Na3Ba3P2Sb in P-62m, hexagonal was studied in GGA-PBEsol, where its volume equals 29.4 Å³/atom. BaCu(CO3)F2 in Pbcm, orthorhombic was studied in r²SCAN, where its volume equals 12.5 Å³/atom. When it is measured, the volume is 12.48 Å³/atom (diffraction). Within r²SCAN, BaNi2Ga5 in Immm, orthorhombic is found to have a volume of 18.2 Å³/atom. beta-Mg2Si (uniaxially strained by +1.6% along [111]) was studied in PET-MAD-S 1.6 (machine-learned potential), where its volume equals 21.4 Å³/atom. Measurements on unstrained Mg2Si (Fm-3m) find a volume of 21.22 Å³/atom (diffraction). CdIn2Sn in P4/mmm, tetragonal was studied in r²SCAN+rVV10, where its volume equals 25.1 Å³/atom. BaMgAg2 in R3m, rhombohedral was studied in r²SCAN, where its volume equals 29.1 Å³/atom. Within r²SCAN, Y3NiHfN5 in P-1, triclinic is found to have a volume of 12.7 Å³/atom. Ti2NbBi in P42/mmc was studied in r²SCAN, where its volume equals 18.9 Å³/atom. Within r²SCAN, MgLa2O4 in Imma, orthorhombic is found to have a volume of 15.9 Å³/atom. Hf2MoN in Immm, orthorhombic was studied in SevenNet-l3i5 (machine-learned potential), where its volume equals 15.9 Å³/atom. ZrWSn2Se6S2 in C2/m, monoclinic was studied in PET-MAD-S 1.6 (machine-learned potential), where its volume equals 25.8 Å³/atom. Hf5Sn2 in Cmcm, orthorhombic was studied in r²SCAN, where its volume equals 22.4 Å³/atom. Gd2VO4(AsO4) in I-4m2, tetragonal was studied in r²SCAN, where its volume equals 13.7 Å³/atom. Mg2SnO4 in Cmc21, orthorhombic was studied in GGA-PBEsol, where its volume equals 10.7 Å³/atom. MgCuAg2 in Fm-3m was studied in r²SCAN, where its volume equals 15.9 Å³/atom. Within r²SCAN+rVV10, TaFeAs2 in Pnma is found to have a volume of 16.2 Å³/atom. Within r²SCAN+rVV10, Cs3Rb2InI6 in C2/m, monoclinic is found to have a volume of 51.0 Å³/atom. SrScRh3Sn2 in P4/nmm was studied in r²SCAN+rVV10, where its volume equals 20.1 Å³/atom. SrAu3In6 in P21/m, monoclinic was studied in r²SCAN, where its volume equals 24.3 Å³/atom. Within HSE, ordered HfTa0.5Nb0.5Si0.25Ge0.75 in C2, monoclinic is found to have a volume of 18.1 Å³/atom. Within r²SCAN, PbLa3VO8 in Cmcm, orthorhombic is found to have a volume of 16.1 Å³/atom. In experiments on it, the volume is 15.94 Å³/atom (100 K, diffraction). Within r²SCAN, MgIrRuNiC in Pmmm, orthorhombic is found to have a volume of 12.4 Å³/atom. Within HSE, InGa4N2As3 in R3m (at 6 GPa) is found to have a volume of 17.8 Å³/atom. ScMoB2 in Amm2, orthorhombic was studied in r²SCAN, where its volume equals 11.4 Å³/atom. Within r²SCAN, Ti3AlC in Cmcm is found to have a volume of 14.3 Å³/atom. Within r²SCAN, Sc3GeTe2 in Fddd, orthorhombic is found to have a volume of 24.1 Å³/atom. Within MS1, ScAl5N6 in P-4m2, tetragonal (-1.6% isotropic strain within the (110) plane) is found to have a volume of 11.0 Å³/atom. NbN in Fm-3m was studied in HSE, where its volume equals 10.5 Å³/atom. In the lab, it shows a volume of 10.57 Å³/atom (diffraction). Within r²SCAN+D3(BJ), LaZrNO2 in I212121, orthorhombic is found to have a volume of 14.0 Å³/atom. CaFe2O4-type SrIn2O4 was studied in r²SCAN, where its volume equals 13.3 Å³/atom. When it is measured, the volume is 13.10 Å³/atom (diffraction). Within r²SCAN+rVV10, a random alloy of HfS0.481Te1.519 in P-3m1 is found to have a volume of 29.4 Å³/atom. Ag2CuBr4 in I-42m, tetragonal was studied in r²SCAN+rVV10, where its volume equals 26.3 Å³/atom.